When hexagonal Na₃Bi (#194) is calculated with HSE06 + spin-orbit coupling, the intrinsic thermopower at 300 K is -31 μV K⁻¹, the intrinsic thermopower at 600 K is -45 μV K⁻¹ and the intrinsic thermopower at 900 K is -50 μV K⁻¹.
When IrPt₂Ag (#166) is calculated with DFT-r2SCAN, the E_form is 0.05 eV/atom.
We ran DFT-r2SCAN on TbPdGa (Pnma) and found that its E_form is -0.95 eV/atom.
When La2NCl2F (Ibam) is calculated with DFT-HSE06, the calculated band gap is 3.74 eV.
When NiTaF₆ (#123) (33% unlike-species pairs, P4/mmm ordering) is calculated with DFT-r2SCAN, the density of states N(E) averaged over approximately EF ± 0.4 eV is 0.279 states/eV per atom, the degree of spin polarisation around EF is 0.98 % and the highest spin magnetic moment among all atomic sites is 1.793 μ_B.
When the (111) surface plane of La₃Ru₄Sn₁₃ (#223) (top layer 3 Sn, then Sn) is calculated with DFT-r2SCAN, the workfunction is 4.24 eV.
When an isolated Cu solute atom in TaMoB₂ (#38) is calculated with DFT-r2SCAN, the solution energy of Cu relative to its pure element is 1.32 eV, the enthalpy of dissolution per Cu atom at saturation is 1.32 eV, the relaxation volume of the Cu solute is 7.2 Å3 and the heat of solution at saturation minus that from the element is 0.00 eV.
When Ca₃Cu₂Zn₂P₄ (#164) is calculated with r2SCAN shifted to the HSE06 gap, the long-wavelength refractive index is 3.13, the high-frequency relative permittivity is 9.79, the real refractive index (589 nm) is 3.70, the static electronic birefringence is 0.158, the birefringence at 589 nm is 0.298 and the direct absorption onset at α = 1 μm⁻¹ is 2.30 eV.
When NaCaLuH6 (P-6) is calculated with r2SCAN+SOC, the orientationally averaged effective hole mass (harmonic average) is 1.597 m_e.
We ran r2SCAN+rVV10 on amorphous zirconium titanium lanthanum oxide (Ti/(Zr+Ti+La) = 0.39, La/(Zr+Ti+La) = 0.11) (remark: a learned potential made the glass; this method failed its lab check; its conductivities tend to be low) and found that its Allen-Feldman thermal conductivity at 600 K is 1.16 W m-1 K-1.
When NiCo4Te4 (P-1) is calculated with DFT-r2SCAN, the largest atomic magnetic moment is 1.90 μ_B, the μ0M is 0.07 T, the magnitude of the spin polarisation of the Fermi-level density of states is 0.00 % and the magnetic energy difference ΔE = E_other − EFM (lowest-energy other order) is -22 meV per magnetic atom.
We ran DFT-r2SCAN on Y4NiSn8 (Pmm2) and found that its n(Y 4d) per atom summed over filled states is 2.2, its Y 4d-band center vs. EF (occupied states) is -2.17 eV, its n(Ni 3d) per atom summed over filled states is 8.9, its Ni 3d-band center vs. EF (occupied states) is -2.16 eV, its n(Sn 5s) per atom summed over filled states is 1.4 and its Sn 5s-band center vs. EF (occupied states) is -7.40 eV.
When Au3SbS3 (R3c) is calculated with HSE06 + spin-orbit coupling, the intrinsic thermopower at 900 K is -605 μV K⁻¹.
We ran DFT-r2SCAN on PbSn₂S₂Se (#36) and found that its E_form is -0.51 eV/atom.
We ran r2SCAN+rVV10 on InTaS₃ (#62) and found that its crystal density is 5.88 g/cm³, its decomposition energy ΔEd (compound minus competing phases) is 120 meV per atom and its E_coh is 4.95 eV/atom.
We ran DFT-r2SCAN on Sr2HoBiO6 (P21/c) (remark: 4f levels left out) and found that its distance to the convex hull is 0.0 meV per atom, its crystal density is 7.27 g/cm³ and its SOC-corrected formation energy is -2.650 eV/atom.
When PdCuAg₄ (#12) is calculated with DFT-r2SCAN, the density of states at the Fermi level is 0.28 per eV per atom.
We ran r2SCAN+rVV10, from the optical spectrum on ErNi₂P₂ (#139) and found that its Drude plasma frequency is 4.31 eV.
When amorphous silicon tantalum aluminum oxide (Ta/(Si+Ta+Al) = 0.25, Al/(Si+Ta+Al) = 0.05) is calculated with DFT-HSE06 (remark: a learned potential made the glass), the calculated energy gap including band tails is 5.341 eV.
When spinel CuFeCr₄S₈ is calculated with DFT-r2SCAN, the orientation-averaged linear expansion coefficient α(300 K) is 8.1 ppm/°C, the average linear thermal expansion coefficient between 300 and 1000 K is 9.0 ppm/°C, the mean linear CTE at 300 K (full QHA) is 8.4 ppm/°C, the average Gruneisen parameter at 300 K is 1.08, the thermal pressure slope αV·KT at 300 K is 2.3 MPa/K and the ΔVZP/V_static is 0.55 % of volume.
When trigonal Ag₂BaS₂(10-11) on a trigonal Mg₃Sb₂(01-11) substrate, fit 2 is calculated with r2SCAN+rVV10, the W_sep is 0.600 J/m2, the d_min (film–substrate) is 2.48 Å and the interface dipole Δ is -1.52 eV.
We ran DFT-r2SCAN on KPrF₄ (#62) and found that its volume per atom is 15.4 Å³/atom. In the lab, it shows a volume of 15.40 Å³/atom (293 K, diffraction).
We ran optB88-vdW on NbTaS₃Te (#156) (remark: doubtful: it includes the strain energy of another functional's geometry) and found that its E_form is -1.04 eV/atom.
We ran r2SCAN+rVV10 on Sr₂PaP₃ (#12) and found that its volume per atom is 26.6 Å³/atom.